tetragonal Zr4GaSi (#124) | r2SCAN meta-GGA | absorptive part ε2 of the interband dielectric function averaged from 800 to 2500 nm: 33
CH8AsN3O4 (P21/c) | r²SCAN+rVV10 | ΔEf: -0.74 eV/atom
K2Zn(SeO3)2 (R-3m) | r2SCAN meta-GGA | distance to the convex hull: 0.0 meV atom⁻¹ | E_coh per atom: 3.74 eV/atom | volumetric mass density: 4.04 g/cm3
monoclinic Ba3Pd4Sn2 (#12) | r2SCAN meta-GGA | bulk modulus B: 54 GPa
rhombohedral Ti7MoC4 (#160), Ti_i×, 24-atom cell, from the pure elements | DFT-LDA (remark: doubtful: it includes the strain energy of another functional's geometry) | E_f: 3.38 eV
tetragonal CoCuO4 (#109) | DFT (PBEsol) (remark: doubtful: the cell is unstable against strain in DFT) | C11: 378.5 GPa | C12: 41.92 GPa | C13: 162.7 GPa | C33: 404.8 GPa | C44: 88.19 GPa
tetragonal TaVO4 (100) surface (#109), O termination above TaVO2, from the bulk band edges | HSE06 hybrid DFT | E_vac − E_CBM: 4.36 eV
AgGaGeS4 (P1) | r2SCAN meta-GGA | conduction-band effective mass: 0.51 m_0
monoclinic CuSbBO5 (#15) | HSE06 hybrid DFT | max abs(m) in Cu atomic spheres: 0.74 μB
trigonal MnIr2Al3 (#164) | r2SCAN meta-GGA | volumetric mass density: 10.47 g/cm3 | energy above the convex hull of competing phases: 57 meV atom⁻¹ | E_coh per atom: 5.50 eV/atom | total DOS at the Fermi energy: 0.34 per eV per atom
amorphous Ti38Ge33Ta29 oxide | r²SCAN+rVV10 (remark: a learned potential made the glass) | specific mass: 4.93 g/cm3
tetragonal NbPd3Al2 (#123) | r2SCAN meta-GGA | orbital-resolved DOS at EF for Nb 4d (eV⁻¹ per Nb atom): 1.50 | orbital-resolved DOS at EF for Pd 4d (eV⁻¹ per Pd atom): 0.32 | orbital-resolved DOS at EF for Al 3p (eV⁻¹ per Al atom): 0.35
trigonal Zr3Pt2NiGe3 (#156) | r²SCAN-L | hole effective mass mh* harmonically averaged over directions: 0.500 m_0
orthorhombic Cu4Te3S (#31) | r²SCAN+rVV10 | ΔEf: -0.09 eV/atom
cubic TlCu6O8Cl (#225) | r2SCAN meta-GGA | atomic volume: 12.1 Å³ per atom
CuAl2-type FeGe2, Rh_Ge, 1 in 16 | DFT (PBEsol) | N(E) within ~0.4 eV of EF: 0.596 states/eV per atom | spin polarization near the Fermi level: -22.55 % | total spin magnetic moment of the cell: 9.195 μB | maximum local spin moment: 1.328 μB
tetragonal Ta5GeB2 (#140) | r2SCAN meta-GGA (remark: metallic, and in good metals electrons carry most of the heat) | K/G: 1.49 | longitudinal sound velocity vL: 5.68 km s⁻¹ | vt: 3.38 km s⁻¹ | vm: 3.74 km s⁻¹ | Debye temperature TD: 461 K | minimum lattice contribution to the thermal conductivity: 1.2 W/m·K; vs expt.: Debye temperature 348 K (calorimetric, low-temperature heat capacity)
monoclinic Ba2RhRuO6 (#12) | r2SCAN meta-GGA | saturation magnetisation μ_0M_s: 0.27 T | degree of spin polarisation at the Fermi energy: 67 %
rhombohedral SrBiFeTiO6 (#146) | r²SCAN+U shifted to the HSE06 gap | photon energy at which the direct absorption coefficient reaches 1 μm⁻¹: 3.64 eV | computed absorption edge offset above Eg: 0.01 eV | photon energy at which the direct absorption coefficient reaches 10 μm⁻¹: 3.78 eV | absorption coefficient at 589 nm from direct transitions: 0.00 per μm | ideal solar cell efficiency for a 0.5 μm thick absorber with direct absorption only: 0.7 %
InTa2S6 (P-3m1) | r2SCAN meta-GGA | orbital-resolved DOS at EF for In 5s (eV⁻¹ per In atom): 0.28 | orbital-resolved DOS at EF for In 5p (eV⁻¹ per In atom): 0.094 | orbital-resolved DOS at EF for Ta 5d (eV⁻¹ per Ta atom): 0.65 | orbital-resolved DOS at EF for S 3p (eV⁻¹ per S atom): 0.10
orthorhombic-I HfO2 | HSE06 hybrid DFT | computed E_gap: 5.94 eV; vs expt.: HfO2 (phase not stated): band gap 6.0 eV (gate oxide)
trigonal GdDyCCl2 (#156) | r²SCAN+rVV10 (remark: 4f levels left out) | distance to the convex hull: 9 meV atom⁻¹ | volumetric mass density: 6.08 g/cm3 | total magnetic moment without the Dy 4f contribution: 7 μB per formula unit
tetragonal Mg4Zn5V6O24 (#82) | HSE06 hybrid DFT | magnetic moment: 0.00 μ_B/atom
tetragonal PdTaF6 (#139) | r2SCAN meta-GGA | atomic volume: 20.1 Å³ per atom
tetragonal Sr2MnRhO6 (#87) | r²SCAN+U | Re εr at 633 nm wavelength: 4.2 | Im(ε) at 633 nm: 6.6
monoclinic Ag2BiScS4 (#10) | HSE06 hybrid DFT | computed Eg^dir: 2.23 eV | bandgap calculated with spin–orbit coupling (SOC): 1.15 eV | computed direct band gap with SOC: 1.79 eV
cubic Cs4TlCa3F12 (#229) | r2SCAN meta-GGA | distance to the convex hull: 45 meV atom⁻¹ | E_coh per atom: 4.45 eV/atom | volumetric mass density: 4.71 g/cm3 | heat of formation with spin-orbit effects included: -3.364 eV/atom
triclinic KYIn2I3Cl3 (#1) | DFT (PBEsol) | computed E_gap: 2.66 eV
orthorhombic V12FeSi3 (#47) | r2SCAN meta-GGA | magnetic moment: 0.03 μ_B/atom
orthorhombic BaInZnGa2 (#22) | r2SCAN meta-GGA | N(E) within ~0.4 eV of EF: 0.312 states/eV per atom | max. Γ phonon freq. (computed cell): 197.7 cm^-1
monoclinic HfTi2PdNi3P4 (#6) | r2SCAN meta-GGA | computed E_gap: 0.00 eV
rhombohedral Cs3Rb3MnCl8 (#166) | r²SCAN+U+rVV10 | 3p orbital population per Cl atom (occupied states): 5.8 | Cl 3p-band center vs. VBM (occupied states): -1.48 eV